magnesium zinc selenide (MgZnSe2) (space group #156)
functional: PBEsol+D3
remark: without LO-TO splitting
top zone-centre optical mode: 308 cm⁻¹

sodium lead oxide (Na2PbO2) (space group #139)
functional: SevenNet-l3i5 (machine-learned potential)
remark: without LO-TO splitting
top zone-centre optical mode: 438 cm⁻¹

titanium carbide (TiC2) (space group #191), at the lattice parameters of TiB2
functional: PET-OMat-S (machine-learned potential)
remark: without LO-TO splitting
top zone-centre optical mode: 459 cm⁻¹

CuTaW2 intermetallic (space group #99)
functional: EAM (force field)
remark: doubtful: it relaxed to a cell whose proportions differ from the given one's by over 8%; without LO-TO splitting
top zone-centre optical mode: 209 cm⁻¹

GeO2 (space group P42/mnm), on the lattice of OsO2
functional: PBE
remark: without LO-TO splitting
top zone-centre optical mode: 685 cm⁻¹
measured: unstrained GeO2 (rutile, P42/mnm): highest zone-centre phonon = 870 cm⁻¹ (single crystal, nonpolarized backscattering Raman)

K2PtBr4 (space group P4/mmm)
functional: PET-OMAD-S (machine-learned potential)
remark: without LO-TO splitting
top zone-centre optical mode: 234 cm⁻¹
measured: highest zone-centre phonon = 232 cm⁻¹ (powder, far-infrared transmission)

rocksalt TaC (space group #225), -0.5% (001) biaxial strain
functional: r2SCAN
remark: without LO-TO splitting
top zone-centre optical mode: 558 cm⁻¹

zirconium palladium silicide (ZrPd2Si2) (space group #139)
functional: LDA
remark: without LO-TO splitting
top zone-centre optical mode: 540 cm⁻¹

BaIn2Te4 (space group Cccm)
functional: r2SCAN+rVV10
remark: without LO-TO splitting
top zone-centre optical mode: 196 cm⁻¹

zirconium titanium niobium nitride (ZrTiNb2N4) (space group #119)
functional: PBEsol
remark: without LO-TO splitting
top zone-centre optical mode: 614 cm⁻¹

IrRhCu2 intermetallic (space group #156)
functional: PET-OMat-S (machine-learned potential)
remark: without LO-TO splitting
top zone-centre optical mode: 242 cm⁻¹

NbCO4 (space group Cmm2)
functional: r2SCAN+D4
remark: without LO-TO splitting
top zone-centre optical mode: 1713 cm⁻¹

lead mercury telluride (Pb2HgTe3) (space group #164)
functional: PET-OMat-S (machine-learned potential)
remark: without LO-TO splitting
top zone-centre optical mode: 105 cm⁻¹

HgZn2SSe2 (space group #119)
functional: PET-OMAD-S (machine-learned potential)
remark: without LO-TO splitting
top zone-centre optical mode: 278 cm⁻¹

magnesium zinc telluride (Mg3ZnTe4) (space group #121)
functional: r2SCAN
remark: without LO-TO splitting
top zone-centre optical mode: 274 cm⁻¹

B19 MoIr
functional: PET-OMAD-S (machine-learned potential)
remark: without LO-TO splitting
top zone-centre optical mode: 233 cm⁻¹

hafnon (HfSiO4)
functional: PBEsol
remark: without LO-TO splitting
top zone-centre optical mode: 1017 cm⁻¹
measured: highest zone-centre phonon = 1022 cm⁻¹ (powder, Raman spectroscopy)

WNiAl2 intermetallic (space group #225)
functional: PBE
remark: without LO-TO splitting
top zone-centre optical mode: 299 cm⁻¹

Rb4Ba5W7O28 (space group P-4)
functional: r2SCAN
remark: without LO-TO splitting
top zone-centre optical mode: 947 cm⁻¹

Al3NP2 (space group #156)
functional: SevenNet-0 (machine-learned potential)
remark: without LO-TO splitting
top zone-centre optical mode: 656 cm⁻¹

2H-SiC (space group P63mc), +3% biaxial strain in the (0001) plane
functional: PBEsol
remark: without LO-TO splitting
top zone-centre optical mode: 806 cm⁻¹
measured: unstrained SiC (3C (zinc blende), F-43m): highest zone-centre phonon = 797.5 cm⁻¹ (292 K, FTIR reflectance)

gahnite (ZnAl2O4)
functional: r2SCAN
remark: without LO-TO splitting
top zone-centre optical mode: 781 cm⁻¹
measured: highest zone-centre phonon = 758 cm⁻¹ (single crystal, Raman)

lead lutetium indium sulfide (PbLuInS4) (space group #62)
functional: r2SCAN
remark: without LO-TO splitting
top zone-centre optical mode: 329 cm⁻¹

BaAg2O4 (space group I41/a)
functional: r2SCAN
remark: without LO-TO splitting
top zone-centre optical mode: 594 cm⁻¹

HfCu2In intermetallic (space group #225)
functional: PBEsol
remark: without LO-TO splitting
top zone-centre optical mode: 176 cm⁻¹

actinium magnesium zirconium oxide (Ac2MgZrO6) (space group #14)
functional: PBEsol
remark: without LO-TO splitting
top zone-centre optical mode: 748 cm⁻¹

antifluorite Li2Te (space group Fm-3m)
functional: PBEsol
remark: without LO-TO splitting
top zone-centre optical mode: 307 cm⁻¹

BeC7N2 (space group I-4m2)
functional: r2SCAN
remark: without LO-TO splitting
top zone-centre optical mode: 1330 cm⁻¹

hafnium titanium nitride (HfTiN2) (space group #160)
functional: PET-MAD-S 1.6 (machine-learned potential)
remark: without LO-TO splitting
top zone-centre optical mode: 531 cm⁻¹

BaHgBO3 (space group #12)
functional: r2SCAN+rVV10
remark: without LO-TO splitting
top zone-centre optical mode: 1241 cm⁻¹

LiF (space group Fm-3m), at 5 GPa
functional: PET-OMAD-S (machine-learned potential)
remark: without LO-TO splitting
top zone-centre optical mode: 313 cm⁻¹
measured: LiF (Fm-3m) at ambient pressure: highest zone-centre phonon = 305.2 cm⁻¹

BN (space group #216), -3% (001) biaxial strain
functional: PBEsol
remark: without LO-TO splitting
top zone-centre optical mode: 1113 cm⁻¹
measured: unstrained BN (zinc blende (cubic), F-43m): highest zone-centre phonon = 1056 cm⁻¹ (Raman scattering)